Task: estimate the MACE-MPA-0 (machine-learned potential) result for KRuF6 (R-3m).
Answer: volume 17.4 Å³ per atom

Task: estimate the r2SCAN result for ε-TiH2 (I4/mmm).
Answer: density 3.889 g/cm³, mean distance to the nearest neighbour 1.908 Å, lattice constant a 3.195 Å, lattice constant c 4.172 Å and shortest distance from Ti to another atom 1.908 Å
In the lab, it shows a density of 3.9 g/cm³ (tetragonal) and a = 4.44 Å (ε, face-centred tetragonal, face-centred tetragonal cell, cathodically formed hydride layer).

Task: estimate the r2SCAN result for WNiSi (P-62m).
Answer: volume 12.6 Å³ per atom

Q: What does PBEsol give for CdAs2 (I4122) (under biaxial strain of -2.4% in the (001) plane)?
A: The volume is 24.0 Å³ per atom.

Task: estimate the PBEsol result for CsCl-type CaCd.
Answer: density 4.728 g/cm³, mean distance to the nearest neighbour 3.264 Å, lattice constant a 3.769 Å and mean distance from the Ca site to its 8 nearest neighbours 3.264 Å
Measurements on it find a = 3.83 Å (bcc).

Task: estimate the PW91 result for Hf (Fm-3m).
Answer: density of states within about 0.4 eV of the Fermi level 1.397 states/eV per atom

Q: What does HSE06 give for PbLu2Se4 (I-4m2)?
A: The calculated band gap is 1.84 eV.

Task: estimate the r2SCAN result for Nb3Re3Si2B (P-6).
Answer: density 11.79 g/cm³, energy above competing phases 83 meV/atom, cohesive energy 6.93 eV/atom and states at Fermi level 0.39 per eV per atom

Task: estimate the r2SCAN result for ScNiP (P-62m).
Answer: volume 13.9 Å³ per atom

Q: What does HSE06 give for AgSc4InS8 (F-43m)?
A: The calculated least direct gap is 1.29 eV.

Task: estimate the r2SCAN result for Ba2CaSi (P4/nmm).
Answer: density 3.45 g/cm³

Q: What does r2SCAN give for NaPd (Fd-3m) (remark: doubtful)?
A: The density of states within about 0.2 eV of the Fermi level is 0.329 states/eV per atom.

Task: estimate the r²SCAN+U result for Sr2AgFeO6 (I4/m).
Answer: largest atomic moment 3.14 μB, magnetisation 0.00 T, size of the spin polarisation at Fermi level 0.0 % and lead of parallel spins over the best other order -36 meV per magnetic atom

Q: What does MACE-MPA-0 (machine-learned potential) give for HfSnGe2O8 (I-4m2)?
A: The formation energy is -2.20 eV per atom.

Q: What does PBE give for ScAl2GaN4 (R-3m)?
A: The electron effective mass is 0.47 electron masses.

Task: estimate the r²SCAN+U result for double perovskite Sr2CoUO6.
Answer: formation energy -2.95 eV per atom

Q: What does r2SCAN give for LuScAu2Ge2 (P3m1)?
A: The volume is 19.3 Å³ per atom.

Task: estimate the r²SCAN result for GaAs, doped with 10^16 cm⁻³ Zn, grown at 850 °C with anion share 0.45.
Answer: log10 of the holes per cm³ 16.01, acceptor level 0.0222 eV and supersaturation -1.68 eV

Task: estimate the r2SCAN result for cubic RbPbCl3.
Answer: volume 36.1 Å³ per atom

Task: estimate the SevenNet-l3i5 (machine-learned potential) result for NbReB (Fmmm) (+3% uniaxial strain along [001], other dimensions held).
Answer: energy relative to the unstrained cell 15.61 meV/atom and uniaxial stress, positive in tension 12.57 GPa

Task: estimate the r2SCAN result for layered antiperovskite Li7O2Br3 (I4/mmm).
Answer: density 3.18 g/cm³, energy above competing phases 23 meV/atom and cohesive energy 3.57 eV/atom

Task: estimate the PBE result for Cu with 0.12% In, 60 nm grains and Σ5(100) twist boundaries.
Answer: activation energy of the metal in the covered boundary 1.04 eV and segregation energy -0.752 eV

Task: estimate the HSE06 result for BaSrTi2O6 (Cm).
Answer: calculated least direct gap 4.12 eV and density 5.59 g/cm³
As measured, BaSrTi2O6 (alloy, Pm-3m) has a smallest direct gap of 3.96 eV (film, optical transmittance).

Task: estimate the r2SCAN result for NbC (P-6m2).
Answer: density of states within about 0.2 eV of the Fermi level 0.785 states/eV per atom, mean Fermi velocity 3.735 10⁵ m/s, Drude plasma energy (mean over directions) 5.384 eV, Drude plasma energy (in the basal plane) 5.604 eV, Drude plasma energy (along c) 4.915 eV and resistivity times mean free path, ρλ (mean over directions) 7.244 10⁻¹⁶ Ω m²